Compound & Symmetry & System & Functional & Remark & Result & expt. \\
\hline
tetragonal niobium nickel tin silicide (Nb$_4$NiSn$_2$Si) & I4/mcm, tetragonal & - & r2SCAN & the magnetic order is undecided & magnetic moment per atom 0.04 μB per atom & - \\
orthorhombic lead titanium oxide (PbTiO$_3$) & Amm2, orthorhombic & - & r2SCAN & - & magnetic moment per atom 0.00 μB per atom & - \\
C15 ScFe$_2$ & - & - & r2SCAN & - & calculated bandgap 0.00 eV & - \\
cubic Ta$_3$Sn intermetallic & Pm$\bar{3}$n, cubic & - & PBEsol & - & volumetric mass density 15.08 g/cm3; avg. NN distance r$_{NN}$ 2.708 angstrom; lattice parameter along the a axis 5.262 angstrom; mean distance between the tin site and the 12 closest atoms 2.941 angstrom & a = 5.28 Å (A15) \\
P4O6 & Fd-3m & - & r²SCAN+D4 & - & enthalpy of formation -1.61 eV/atom & P4O6 (P21/m): formation enthalpy = -1640.1 kJ/mol (298 K) \\
cubic Pd & Fm$\bar{3}$m, cubic & +1.2% [001] uniaxial strain & PBEsol & - & resistivity–mean free path product in the basal plane 4.095 10⁻¹⁶ Ω m²; ρλ along the c-axis 4.048 10⁻¹⁶ Ω m²; energy relative to the unstrained structure 0.710 meV/atom; applied uniaxial stress (σ > 0 for tension) 1.220 GPa & - \\
CaTiN2 & P4/nmm & - & r2SCAN & - & volume per atom 13.4 Å³/atom & CaTiN2 (Pmmn): volume = 13.41 Å³/atom (293 K, diffraction) \\
rhombohedral strontium tin sulfide (Sr$_3$SnS$_4$) & R3m, rhombohedral & - & G0W0 with spin-orbit coupling & - & calculated bandgap 1.91 eV & - \\